First-principles data

When RbAuO2 in Cmcm, orthorhombic is calculated with r2SCAN, averaged at 300 K, the mean hole effective mass mh* is 2.51 m0. We ran PBEsol on B2 PdCu (under biaxial strain of +3% in the (110) plane) and found that its electron-phonon resistivity at 300 K is 5.1 μΩ·cm. Experiment gives unstrained PdCu (Pm-3m) a resistivity of 5.48 μΩ cm (polycrystal, 295 K, resistometry). When Tl2Cu3FeSe4 in P42/mcm, tetragonal is calculated with r2SCAN+rVV10, the current spin polarization P (maximized over direction) is 0.0 %, the max. AM spin splitting is 0.00 eV and the avg. altermagnetic splitting ΔE_avg is 0.000 eV. When KNa2Sb in Fm-3m, cubic (compare: mixture) is calculated with LDA, the LDA equilibrium volume is 26.60 Å^3/atom and the LDA-calculated formation enthalpy ΔHf at 0 K is -0.494 eV/atom. We ran PBE on NiZnSn4 in I4/mcm, tetragonal and found that its highest spin moment of any atom is 0.000 μB. When Ca(OH)F in Pmn21, orthorhombic is calculated with HSE06, the calculated electronic band gap is 6.92 eV. We ran r2SCAN+D4 on Li3(OH)2I in Pmmn, orthorhombic and found that its minimum splitting between the top two valence bands near the VBM is 0.00 eV, its lowest hole effective mass in any crystal direction is 0.29 m0, its VB1–VB2 splitting at the VBM is 0.03 eV, its in-plane m*h,max/m*h,min is 174.1 and its in-plane m*h,min is 0.29 m0. We ran r2SCAN on BeP2O6 (beryllium metaphosphate) in P21/c, monoclinic and found that its high-frequency dielectric constant ε∞ (r2SCAN) is 2.43. We ran r2SCAN on AgZnNb3O9 in Cc, monoclinic and found that its average volume per atom is 12.4 Å^3/atom. We ran PBE on CaPdIn2 in Cmcm, orthorhombic and found that its theoretical density is 6.68 g/cm³, its energy above the convex hull of competing phases is -49 meV per atom, its cohesive energy per atom is 3.18 eV/atom and its density of states at the Fermi energy is 0.44 per eV per atom. We ran PBE on YAg2 in I4/mmm (on the lattice of ScAg2) and found that its lowest optical-branch frequency at the BZ center (negative for an imaginary mode) is 138.0 cm⁻¹. We ran r2SCAN with spin-orbit coupling on Nb2BeBP in P-6m2, hexagonal (temperature: 300, doping: 20) and found that its electron conductivity effective mass m*c (n = 10²⁰ cm⁻³, T = 300 K) is 0.69 m0 and its conductivity effective mass at a hole concentration of 10²⁰ cm⁻³ and 300 K is 0.35 m0. When ordered Zr0.2Ti0.8N in R-3m, rhombohedral is calculated with r2SCAN, the average volume per atom is 10.0 Å^3/atom. We ran rev-vdW-DF2 on PbCuO2 in P4/nmm, tetragonal (under biaxial strain of +0.8% in the (001) plane) and found that its calculated electronic band gap is 0.00 eV. When Li in Im-3m (at 2 GPa) is calculated with PBEsol, the average volume per atom is 17.8 Å^3/atom. When Li (Im-3m) at ambient pressure is measured, the volume is 21.05 Å³/atom (20 K, diffraction). We ran PBE on HoCo2Ge2 in I4/mmm, tetragonal (remark: 4f levels left out) and found that its calculated electronic band gap is 0.00 eV. We ran r2SCAN on La17Sc15O48 in P-1, triclinic and found that its formation energy per atom is -3.81 eV/atom. When HfGeS3 in Pnma is calculated with HSE06, the calculated direct gap Eg^dir is 1.71 eV. We ran PET-OMAD-S (machine-learned potential) on a neutral I-on-Br antisite in CsCaI2Br in Pmmm (30-atom cell, from the pure elements) and found that its defect formation enthalpy ΔHf is 0.73 eV. When ThW2O8 (thorium tungstate) in P-3m1, trigonal is calculated with r2SCAN, the highest Γ-point phonon frequency without LO–TO splitting is 1012 cm⁻¹, the Raman efficiency of the most intense line between 700 and 1400 cm⁻¹ is 211.0 10⁻⁹ per cm and steradian, the Raman efficiency summed over all non-longitudinal modes between 700 and 1400 cm⁻¹ is 413.6 10⁻⁹ per cm and steradian and the integrated intensity of the strongest Raman peak between 700 and 1400 cm⁻¹ relative to the whole spectrum is 34 %. We ran r2SCAN on ordered Hf0.5Ti0.5N in P-6m2, hexagonal and found that its ab-plane ρ × λ is 25.09 10⁻¹⁶ Ω m² and its ρλ along the c-axis is 8.513 10⁻¹⁶ Ω m². We ran the learned potential PET-MAD, at its own relaxed structure and not DFT's on Ti3OH in R3m and found that its equilibrium volume predicted by a machine-learned interatomic potential is 10.94 Å^3/atom, its formation energy from a machine learning potential at its own optimized geometries is -1.259 eV/atom and its ΔE_MLIP vs. competing phases (all phases MLIP-relaxed) is 121 meV per atom. When NaBaP in P-62m is calculated with r2SCAN, the theoretical density is 3.72 g/cm³, the energy above the convex hull of competing phases is -72 meV per atom and the cohesive energy per atom is 3.15 eV/atom. We ran GW (G₀W₀@PBE) on wurtzite aluminum nitride (pressure: 1.5 GPa) and found that its calculated smallest valence-to-conduction band gap at the same k-point is 5.723 eV. As measured, AlN (P63mc) at ambient pressure has a band gap of 5.9 eV. We ran r2SCAN on La2ZnO2S2 in P42/nmc, tetragonal and found that its formation energy per atom is -2.70 eV/atom. We ran LDA on a neutral Sb vacancy in NaBeSb in P63/mmc (under -1.6% of biaxial strain in the (0001) plane, 24-atom cell) (remark: doubtful: the moment doesn't fit the electron count, so bands are partly filled on this k-mesh) and found that its net spin magnetisation per cell is 0.711 μB and its highest spin moment of any atom is 0.018 μB. We ran r2SCAN on Tl3PO4 (thallium(I) phosphate) in P63, hexagonal and found that its formation energy per atom is -1.68 eV/atom. When Cu3P (copper(I) phosphide) in P63/mmc, hexagonal is calculated with r2SCAN+rVV10, the net magnetization is 0.00 μB/atom. When LiLaF4 in Amm2, orthorhombic is calculated with r2SCAN, the average volume per atom is 14.6 Å^3/atom. When Rb2KSiHS3 in Cm is calculated with LDA, the theoretical density is 2.87 g/cm³. We ran PBE+D3(BJ) on a two-dimensional (2D) nanosheet of TiSnSe4 in P2/m, monoclinic (4-layer-thick film) and found that its vacuum work function is 5.70 eV. We ran PBEsol on Ge2SnN4 in Cc, monoclinic and found that its calculated electronic band gap is 0.85 eV.